Simulation summary

Ca3Fe2O5Br2 in I4/mmm, -4.5% biaxial strain in the (001) plane, other dimensions held; r2SCAN+D3(BJ); mean density of states in a window of roughly ±0.4 eV centred on E$_F$ 0.216 states/eV per atom; near-E$_F$ spin polarization -48.49 %; largest local magnetic moment (spin contribution) 3.605 Bohr magnetons; strain-induced change in total energy 48.05 meV/atom; average in-plane normal stress (+ tensile, − compressive) -13.29 GPa
MgRu$_2$O$_6$ in P4$_2$/mnm; HSE06; theoretical bandgap 1.34 eV
NiMn$_2$O$_6$ in P$\bar{3}$1m; r²SCAN; minimum Mn–O interatomic distance 1.86 Å; minimum Ni–O interatomic distance 1.99 Å
Zn$_2$Pb$_2$SSe$_3$ in P3m1; HSE06; volume 29.2 Å³ per atom
copper monofluorophosphate in P$\bar{1}$; r²SCAN; theoretical bandgap 1.43 eV
Y$_5$MgSe$_6$ in C2/m; r²SCAN; daylight transmission at 10 nm thickness 77 %; energy width ΔE of the hyperbolic window 0.00 eV; mean ε2 over 800–2500 nm (interband only, no Drude term) 30
Na2Se5 in C2/m; r²SCAN; E$_{form}$ -0.55 eV/atom
W$_2$MoAl$_4$Ge$_2$ in C2; r²SCAN; number of electrons in occupied 5d states per W atom 5.2; E$_F$-referenced center of mass of the occupied W 5d partial DOS -2.42 eV; number of electrons in occupied 4d states per Mo atom 5.6; E$_F$-referenced center of mass of the occupied Mo 4d partial DOS -2.17 eV; number of electrons in occupied 3p states per Al atom 2.1; E$_F$-referenced center of mass of the occupied Al 3p partial DOS -3.89 eV
MgZn$_3$O$_4$ in Cm; r²SCAN; electron–LO-phonon coupling constant α$_e$ 0.946; e⁻ polaron binding energy 70 meV; electron-polaron mass m$_{pol}$ 0.30 m0; dimensionless Fröhlich hole–phonon coupling constant 2.75; hole-polaron binding energy E$_b$ 208 meV; hole polaron effective mass 4.0 m0
Sc2Pd2Sn in R-3m; r²SCAN; E$_{form}$ -0.85 eV/atom
platinum tetrafluoride in I4$_1$md, under uniaxial strain of -0.75% in the [110] direction; GGA-PBEsol; theoretical bandgap 1.33 eV
CuSO4·5H2O in P-1; PBE+D3; total magnetic moment per atom 0.05 μB per atom
C$_{28}$H$_{16}$Cu$_2$FeN$_{12}$ in P$\bar{1}$; r2SCAN+rVV10 shifted to the HSE06 gap; zero-frequency electronic refractive index 1.90; electronic part of the relative permittivity (ε$_{el}$) 3.59; optical constant n at 589 nm 1.98; optical birefringence (λ → ∞) 0.355; Δn(589 nm) 0.414; photon energy at which the direct absorption coefficient reaches 1 μm⁻¹ 2.76 eV
copper zirconate in P2$_1$/c, (211)-oriented surface; r2SCAN+U+rVV10 (remark: perhaps lowered by a distortion); surface formation energy 1.16 J m⁻²
NaTl$_3$Mn$_2$Cl$_8$ in P$\bar{3}$m1; r2SCAN+U+rVV10; average electron effective mass 1.20 m0
phosphorus in Amm2; HSE06; theoretical smallest direct band-gap energy E$_g$,dir 1.78 eV; theoretical E$_g$^SOC 1.53 eV [lab value: P (black phosphorus (orthorhombic), Cmce): band gap 0.33 eV (4.4 K, scanning tunneling spectroscopy); P (black phosphorus): band gap 0.3 eV (layered)]